C5Si2TiW2 (R3m), uniaxially strained by +3% along [0001] | r2SCAN meta-GGA | lowest zone-centre optic mode frequency (negative when imaginary) 50.23 cm^-1
Rb2MgCaF6 (Fm-3m) | PET-MAD-S 1.6 (machine-learned potential) | lowest zone-centre optic mode frequency (negative when imaginary) 79.28 cm^-1
lanthanum tantalate (I41/a), P = 1.5 GPa | DFT (PBEsol) | lowest zone-centre optic mode frequency (negative when imaginary) 55.68 cm^-1 | mean clamped-ion dielectric constant 4.603 | orientationally averaged refractive index in the long-wavelength limit 2.146 | birefringence Δn (ne − no) -0.035; vs measured: LaTaO4 (monoclinic P21/c) at ambient pressure: electronic permittivity 4.63 (ceramic, 300 K, infrared reflectivity fit)
scandium niobate (Cmc21), under biaxial strain of +0.8% in the (001) plane | PET-MAD-S 1.6 (machine-learned potential) | lowest zone-centre optic mode frequency (negative when imaginary) -29.23 cm^-1
VRu2Hg (Fm-3m), at 10 GPa | HSE06 hybrid DFT | lowest zone-centre optic mode frequency (negative when imaginary) 146.6 cm^-1
Ag2FH2Rb (I4/mmm), using the RbK2H2F cell parameters | r2SCAN meta-GGA | lowest zone-centre optic mode frequency (negative when imaginary) -530.6 cm^-1 | mean clamped-ion dielectric constant 4.595 | orientationally averaged refractive index in the long-wavelength limit 2.144 | birefringence Δn (ne − no) -0.747
YIn2Al (P4/mmm) | HSE12s | lowest zone-centre optic mode frequency (negative when imaginary) 94.52 cm^-1
Rb2GaH5 (I4mm) | WC | lowest zone-centre optic mode frequency (negative when imaginary) -257.7 cm^-1
LaRh2B2O (I4/mmm) | r2SCAN meta-GGA | lowest zone-centre optic mode frequency (negative when imaginary) 113.5 cm^-1
S3SiTl (P-31m), under biaxial strain of +1% in the (0001) plane | PET-OMAD-S+D3(BJ) (machine-learned potential) | lowest zone-centre optic mode frequency (negative when imaginary) 26.00 cm^-1
LaPSeSr (R3m) | PET-MAD-S 1.6 (machine-learned potential) | lowest zone-centre optic mode frequency (negative when imaginary) 92.50 cm^-1
YNbSn (P4/nmm) | PET-MAD-S 1.6 (machine-learned potential) | lowest zone-centre optic mode frequency (negative when imaginary) 77.78 cm^-1
Ta4Pd5Pt (Cmmm) | DFT (PBEsol) | lowest zone-centre optic mode frequency (negative when imaginary) 81.15 cm^-1
gallium niobate (I-4) | DFT (PBEsol) | lowest zone-centre optic mode frequency (negative when imaginary) 29.01 cm^-1 | mean clamped-ion dielectric constant 2.461 | orientationally averaged refractive index in the long-wavelength limit 1.569 | birefringence Δn (ne − no) 0.000
wurtzite cadmium selenide (P63mc) | r2SCAN meta-GGA | lowest zone-centre optic mode frequency (negative when imaginary) 33.94 cm^-1 | κl,avg (300 K) 8.038 W/(m·K) | phonon thermal conductivity perpendicular to the c-axis at room temperature 7.805 W/(m·K) | κph ∥ c at room temperature 8.503 W/(m·K) | mean phonon thermal conductivity κph at room temperature, excluding phonon-isotope scattering 8.240 W/(m·K); vs measured: thermal conductivity 0.063 W/(cm K) (300 K), thermal conductivity 6.2 W/(m K) (hexagonal, point group 6mm, single crystal, in the basal plane, 293 K), thermal conductivity 6.9 W/(m K) (hexagonal, single crystal, along c)
WH (P63/mmc), -4.5% biaxial strain in the (0001) plane, other dimensions held | DFT-LDA | lowest zone-centre optic mode frequency (negative when imaginary) 162.1 cm^-1
CaAg2GeS4 (I222) | HSE06 hybrid DFT | lowest zone-centre optic mode frequency (negative when imaginary) 38.35 cm^-1
Ca2OSe (I-42d) | DFT (PBEsol) | lowest zone-centre optic mode frequency (negative when imaginary) 77.79 cm^-1
Al3As5BGa (R3m), under biaxial strain of -0.75% in the (0001) plane | DFT (PBEsol) | lowest zone-centre optic mode frequency (negative when imaginary) 47.16 cm^-1
Hf2Ge (I4/mcm), -1% biaxial strain in the (001) plane | DFT (PBEsol) | lowest zone-centre optic mode frequency (negative when imaginary) 95.99 cm^-1
C10H4N2S2 (P-1) | HSE06+D3(BJ) | lowest zone-centre optic mode frequency (negative when imaginary) 58.51 cm^-1
Au2Cu (P4/nmm) | r2SCAN meta-GGA | lowest zone-centre optic mode frequency (negative when imaginary) 45.03 cm^-1
BCo2In2La (P4/mmm) | PET-OMat-S (machine-learned potential) | lowest zone-centre optic mode frequency (negative when imaginary) 80.68 cm^-1
Y6BiO12 (R-3), -3% biaxial strain in the (11-20) plane | r2SCAN meta-GGA | lowest zone-centre optic mode frequency (negative when imaginary) 118.7 cm^-1